Calculated properties

When CaNi4Zn (P-6m2) is calculated with DFT (r2SCAN), the Curie temperature is 132 K, the mean field temperature is 172 K, the Curie Weiss temperature is 172 K and the magnon bandwidth is 496 meV. We ran r2SCAN+U+rVV10 on (NH₄)₂Mn₃(P₂O₇)₂·2H₂O (P2₁/c, No. 14) and found that its Curie temperature is 2.6 K, its mean field temperature is 13 K, its Curie Weiss temperature is -14 K and its magnon bandwidth is 1.6 meV. We ran r2SCAN+U on MgNbMoO6 (P42nm) and found that its Curie temperature is 6.0 K, its mean field temperature is 8.7 K, its Curie Weiss temperature is 8.7 K, its magnon bandwidth is 8.4 meV, its spin wave stiffness is 19 meV Å² and its exchange stiffness is 0.08 pJ/m. We ran r2SCAN+U on CaYTi₂O₆ (Pc, No. 7) and found that its Curie temperature is 19 K, its mean field temperature is 24 K, its Curie Weiss temperature is 24 K, its magnon bandwidth is 18 meV, its spin wave stiffness is 67 meV Å² and its exchange stiffness is 0.24 pJ/m. We ran DFT (r2SCAN) on Ni₂IrGe (P4/mmm, No. 123) and found that its Curie temperature is 213 K, its mean field temperature is 278 K, its Curie Weiss temperature is 278 K and its magnon bandwidth is 628 meV. When V2MoCr (Imm2) is calculated with DFT (r2SCAN), the Curie temperature is 463 K, the mean field temperature is 771 K and the Curie Weiss temperature is -881 K. When Sr2GdO4 (Pbam) is calculated with DFT (r2SCAN), the Curie temperature is 117 K, the mean field temperature is 137 K, the Curie Weiss temperature is 137 K and the magnon bandwidth is 17 meV. When CaV4O8 (C2/m) is calculated with r2SCAN+U, the Curie temperature is 43 K, the mean field temperature is 134 K, the Curie Weiss temperature is 99 K and the magnon bandwidth is 105 meV. When CaCrO3 (P-1) is calculated with r2SCAN+U, the Curie temperature is 67 K, the mean field temperature is 188 K, the Curie Weiss temperature is 188 K, the magnon bandwidth is 89 meV, the spin wave stiffness is 29 meV Å² and the exchange stiffness is 0.40 pJ/m. Experimentally, MnVO3 (Pnma) has a Curie-Weiss temperature of -154 K (for Mn, fitted between 120 and 200 K, from the magnetic susceptibility, on a polycrystal). Experimentally, MnVO3 (triclinic ilmenite (phase I), P-1) has a Curie temperature of 70 K. When MnVO3 (Cmcm) is calculated with r2SCAN+U, the Curie temperature is 73 K, the mean field temperature is 155 K, the Curie Weiss temperature is 18 K, the magnon bandwidth is 135 meV, the spin wave stiffness is 29 meV Å² and the exchange stiffness is 0.93 pJ/m. When BaFeH₂P₃O₁₁ (P1, No. 1) is calculated with r2SCAN+U, the Curie temperature is 7.5 K, the mean field temperature is 20 K, the Curie Weiss temperature is -20 K and the magnon bandwidth is 2.1 meV. When LiTiCoH₆ (F-43m, No. 216) is calculated with DFT (r2SCAN), the Curie temperature is 663 K, the mean field temperature is 937 K, the Curie Weiss temperature is 830 K, the magnon bandwidth is 806 meV, the spin wave stiffness is 691 meV Å² and the exchange stiffness is 9.2 pJ/m. When VF3 (C2/c) is calculated with r2SCAN+U, the Curie temperature is 41 K, the mean field temperature is 59 K, the Curie Weiss temperature is 59 K, the magnon bandwidth is 29 meV, the spin wave stiffness is 35 meV Å² and the exchange stiffness is 0.55 pJ/m. When Pd5Pt (Cmmm) is calculated with DFT (r2SCAN), the Curie temperature is 310 K, the mean field temperature is 379 K, the Curie Weiss temperature is 378 K and the magnon bandwidth is 761 meV. We ran DFT (r2SCAN) on CaRhF6 (R-3) and found that its Curie temperature is 1.9 K, its mean field temperature is 2.5 K, its Curie Weiss temperature is 2.5 K, its magnon bandwidth is 2.4 meV, its spin wave stiffness is 6.0 meV Å² and its exchange stiffness is 0.02 pJ/m. We ran DFT (r2SCAN) on K₂NiPt₃O₆ (R-3m, No. 166) and found that its Curie temperature is 243 K, its mean field temperature is 490 K, its Curie Weiss temperature is 183 K and its magnon bandwidth is 653 meV. When RuIrF₆ (R-3, No. 148) is calculated with DFT (r2SCAN), the Curie temperature is 3.0 K, the mean field temperature is 3.6 K, the Curie Weiss temperature is 3.6 K, the magnon bandwidth is 3.8 meV, the spin wave stiffness is 15 meV Å² and the exchange stiffness is 0.06 pJ/m. When V₅Fe (Cmmm, No. 65) is calculated with DFT (r2SCAN), the Curie temperature is 112 K, the mean field temperature is 222 K, the Curie Weiss temperature is -628 K and the magnon bandwidth is 215 meV. We ran DFT (r2SCAN) on MgCr2S4 (Fd-3m) and found that its Curie temperature is 100 K, its mean field temperature is 192 K, its Curie Weiss temperature is 192 K, its magnon bandwidth is 53 meV, its spin wave stiffness is 30 meV Å² and its exchange stiffness is 0.55 pJ/m. When KMn(CN)₃ (P2₁/c, No. 14) is calculated with DFT (r2SCAN), the Curie temperature is 127 K, the mean field temperature is 185 K, the magnon bandwidth is 117 meV, the spin wave stiffness is 212 meV Å² and the exchange stiffness is 1.4 pJ/m. We ran r2SCAN+U on NiSnTaO6 (P42nm) and found that its Curie temperature is 71 K, its mean field temperature is 98 K, its Curie Weiss temperature is 98 K, its magnon bandwidth is 96 meV, its spin wave stiffness is 222 meV Å² and its exchange stiffness is 0.88 pJ/m. When InCrSbO6 (P42nm) is calculated with r2SCAN+U, the Curie temperature is 20 K, the mean field temperature is 26 K, the Curie Weiss temperature is 26 K, the magnon bandwidth is 14 meV, the spin wave stiffness is 26 meV Å² and the exchange stiffness is 0.21 pJ/m. We ran DFT (r2SCAN) on NiTaO4 (I41md) and found that its Curie temperature is 303 K, its mean field temperature is 473 K, its Curie Weiss temperature is 473 K, its magnon bandwidth is 481 meV, its spin wave stiffness is 527 meV Å² and its exchange stiffness is 3.3 pJ/m. We ran DFT (r2SCAN) on Ag₂P₃O₉ (P6₃/mcm, No. 193) and found that its Curie temperature is 129 K, its mean field temperature is 218 K, its Curie Weiss temperature is 218 K and its magnon bandwidth is 482 meV. When Eu₂ZnCoO₂S₂ (P3m1, No. 156) is calculated with r2SCAN+U, the Curie temperature is 127 K, the mean field temperature is 249 K, the Curie Weiss temperature is -106 K, the magnon bandwidth is 53 meV, the spin wave stiffness is 31 meV Å² and the exchange stiffness is 0.96 pJ/m. We ran DFT (r2SCAN) on CuNiS₄ (C2/c, No. 15) and found that its Curie temperature is 86 K, its mean field temperature is 108 K, its Curie Weiss temperature is 108 K and its magnon bandwidth is 93 meV. We ran r2SCAN+rVV10 on RbCrSnTe₃ (P2₁/m, No. 11) and found that its Curie temperature is 83 K, its mean field temperature is 381 K, its Curie Weiss temperature is 381 K and its magnon bandwidth is 101 meV. When GdYCBr₂ (P3m1, No. 156) is calculated with r2SCAN+rVV10, the Curie temperature is 3.1 K, the mean field temperature is 8.0 K, the Curie Weiss temperature is 8.0 K and the magnon bandwidth is 1.0 meV. We ran r2SCAN+U+rVV10 on Li₆CrI₈ (I4/mmm, No. 139) and found that its Curie temperature is 19 K, its mean field temperature is 24 K, its Curie Weiss temperature is 24 K and its magnon bandwidth is 6.8 meV. We ran DFT (r2SCAN) on RhCu (R-3m, No. 166) and found that its Curie temperature is 100 K, its mean field temperature is 123 K, its Curie Weiss temperature is 123 K and its magnon bandwidth is 236 meV. When SnV₃O₈ (Cm, No. 8) is calculated with r2SCAN+U, the Curie temperature is 196 K, the mean field temperature is 375 K, the Curie Weiss temperature is 359 K, the magnon bandwidth is 343 meV, the spin wave stiffness is 263 meV Å² and the exchange stiffness is 2.2 pJ/m.